Calculated properties

Ge5Si11 (#1) by HSE06 + spin-orbit coupling => intrinsic Seebeck coefficient along the direction of highest electrical conductivity at 600 K -61 μV/K, intrinsic Seebeck coefficient along the direction of highest electrical conductivity at 900 K -25 μV/K, intrinsic Seebeck coefficient along the second most conductive axis at 600 K -124 μV/K, intrinsic Seebeck coefficient along the second most conductive axis at 900 K -101 μV/K, intrinsic Seebeck coefficient along the least conductive principal axis at 600 K -212 μV/K, intrinsic Seebeck coefficient along the least conductive principal axis at 900 K 11 μV/K
RbMo(SO4)2 (#147) by r²SCAN+U => EFG V_zz (Rb) 4.38 ×10²¹ V/m², EFG asymmetry parameter η at the Rb site 0.00, Rb quadrupolar coupling constant C_Q (absolute value) 14.1 MHz, Rb NQR frequency ν_NQR (highest line) 7.07 MHz, EFG V_zz (Mo) -2.38 ×10²¹ V/m², EFG asymmetry parameter η at the Mo site 0.00
CoB (#62) by BLYP => N(E) within ~0.2 eV of E_F 0.330 states/eV per atom
C8H7SbS2 (P21) by r²SCAN+D3(BJ) => average distance from the S site to the atoms in its nearest-neighbour shell 1.628 Å
Zn2AlO2N (#36) by r2SCAN => EFG V_zz (N) -1.87 ×10²¹ V/m², EFG asymmetry parameter η at the N site 0.54, N quadrupolar coupling constant C_Q (absolute value) 0.924 MHz, N NQR frequency ν_NQR (highest line) 0.817 MHz
alpha-cristobalite GeO2 (#92), (101) slab, O-terminated, with O and Ge beneath, from the bulk band edges by r2SCAN => surface EA 4.54 eV
Ba2BiSbO6 (#12), (31-1) slab, O-terminated, with O and O beneath by r2SCAN => surface energy γ 0.72 J m-2
LiMgPdSn-type MnFeCoSi by r2SCAN => net magnetization 1.00 μ_B/atom; vs experimental value: saturation moment per atom 0.925 μB (quaternary Heusler, Y-type (LiMgPdSn))
Y3Te2 (#62) by r2SCAN => shear modulus 38 GPa, Young's modulus 97 GPa
LaLiCu2Ni2 (#164) by PET-OMat-S (machine-learned potential) => elastic stiffness c44 17.75 GPa, Voigt-Reuss-Hill Poisson ratio ν_VRH 0.377, longitudinal sound speed in the polycrystalline material 3.906 km/s, polycrystalline shear wave velocity 1.734 km/s, Debye temperature derived from elastic moduli 231.9 K
Na3Mg2SbO6 (#12) by HSE06 => calculated minimum direct energy gap 5.35 eV
Ca3Mo2O7 (Cc), double counting: fixed, bands: r2scan, kelvin: 600 by r²SCAN+DMFT at 600 K with a fixed double counting, paramagnetic => band gap of the paramagnetic state from DMFT 0.0 eV, maximum persistent local magnetic moment along one axis in the paramagnetic state (DMFT) 1.27 μ_B, largest DMFT instantaneous on-site magnetic moment (z component) 1.99 μ_B